Measurements on GeTe (Fm-3m, Z = 4, diffraction) yield a unit cell volume of 214.5 Å³.

By experiment, one obtains for YBr3 (BiI3 type, R-3, hexagonal axes, 24 atoms per cell) a unit cell volume of 829.4 Å³.

By experiment, one obtains for BiAu2 (Fd-3m, Z = 8, diffraction) a unit cell volume of 500.9 Å³.

Measurements on K3Al4P2O8F9 (P21/m, 52 atoms per cell, 293 K, diffraction) yield a unit cell volume of 651.6 Å³.

Measurements on VSO5 (P4/n, 14 atoms per cell, diffraction) yield a unit cell volume of 160.8 Å³.

By experiment, one obtains for H6C5SeS3O2 (P21/c, Z = 4, diffraction) a unit cell volume of 849.8 Å³.

Measurements on AuZn (β, CsCl type, Pm-3m, 2 atoms per cell) yield a unit cell volume of 31.21 Å³.

By experiment, one obtains for B (R-3m, hexagonal axes, 36 atoms per cell, X-ray diffraction) a unit cell volume of 262 Å³.

Measurements on Cd3P2O8 (Cmce, Z = 8, diffraction) yield a unit cell volume of 1310 Å³.

By experiment, one obtains for H6C6IN (P32, Z = 3, 100 K, diffraction) a unit cell volume of 500.8 Å³.

By experiment, one obtains for Sb2Te3 (hexagonal, R-3m, hexagonal axes, Z = 3) a unit cell volume of 476.8 Å³.

By experiment, one obtains for Rb3Sc2Br9 (Cs3Cr2Cl9 type, P63/mmc, Z = 2, Guinier powder diffraction) a unit cell volume of 949.8 Å³.

Measurements on NiAs (NiAs type (B8), P63/mmc, 4 atoms per cell) yield a unit cell volume of 57.31 Å³.

Measurements on Y(OH)3 (hexagonal, P63/m, Z = 2, X-ray diffraction) yield a unit cell volume of 120.3 Å³.

Measurements on C3H5N5 (P21/c, Z = 4, 295 K, diffraction) yield a unit cell volume of 484.2 Å³.

By experiment, one obtains for SnBi6Te10 (R-3m, hexagonal axes, 51 atoms per cell, powder X-ray diffraction) a unit cell volume of 1704 Å³.